Computed values

rhombohedral CsLaTe₂ in R3̄m, rhombohedral | r2SCAN+rVV10 | average volume per atom: 43 Å^3/atom
cubic Laves phase TaBe₂ | DFT-r2SCAN | average volume per atom: 11 Å^3/atom
Na4Ca2TiP4 in Cc | DFT-r2SCAN | average volume per atom: 24 Å^3/atom
hexagonal NaScSe₂ in P6₃/mmc, hexagonal | DFT-PBEsol | average volume per atom: 23 Å^3/atom
Cu2AlBS4 in C2 | DFT-r2SCAN | average volume per atom: 16 Å^3/atom
orthorhombic YInN₂ in Pna2₁, orthorhombic | DFT-HSE06 | average volume per atom: 17 Å^3/atom
trigonal Ca₂H₃I in P3̄m1, trigonal | r2SCAN+rVV10 | average volume per atom: 16 Å^3/atom
Ca3Mg in Pm-3m | PET-OMat-S (machine-learned potential) | average volume per atom: 36 Å^3/atom
trigonal BaBeSbH in P3m1, trigonal | DFT-r2SCAN | average volume per atom: 21 Å^3/atom
monoclinic HfTi₅N₆ in C2/m, monoclinic | DFT-r2SCAN | average volume per atom: 10 Å^3/atom
trigonal TlIrCrO₆ in P312, trigonal | SevenNet-0 (machine-learned potential) | average volume per atom: 12 Å^3/atom
PbCu2SiS4 in P3221 | DFT-r2SCAN | average volume per atom: 20 Å^3/atom
chalcopyrite MgGeAs₂, at 1.5 GPa | DFT-PBEsol | average volume per atom: 24 Å^3/atom
hexagonal NpAlGa in P6/mmm, hexagonal, P6/mmm order with 40% unlike pairs | PET-OMat-S (machine-learned potential) | average volume per atom: 19 Å^3/atom
tetragonal NaTe₂ in I4/mcm, tetragonal | DFT-r2SCAN | average volume per atom: 31 Å^3/atom
trigonal YSiBO₅ in P3₁, trigonal | DFT-r2SCAN | average volume per atom: 10 Å^3/atom
CaAl2Te4 in Cccm | DFT-PBEsol | average volume per atom: 30 Å^3/atom
tetragonal LaPt₂Au in P4/mmm, tetragonal | DFT (LDA) | average volume per atom: 19 Å^3/atom
orthorhombic Ni₂SnAs in Pmmn, orthorhombic | DFT-r2SCAN | average volume per atom: 15 Å^3/atom
tetragonal Ir₂ZnGa in P4/mmm, tetragonal | DFT-PBEsol | average volume per atom: 14 Å^3/atom
tetragonal Tl₂NiF₄ in I4/mmm, tetragonal | r2SCAN+U | average volume per atom: 16 Å^3/atom
MgCu4P2 in R-3m | DFT-r2SCAN | average volume per atom: 14 Å^3/atom
rhombohedral Zr₂W₃Al in R3̄m, rhombohedral | DFT-r2SCAN | average volume per atom: 18 Å^3/atom
orthorhombic SrGeO₃ in P2₁2₁2₁, orthorhombic | DFT-r2SCAN | average volume per atom: 15 Å^3/atom; vs measured: SrGeO3 (C2/c): volume 15.91 Å³/atom (293 K, diffraction)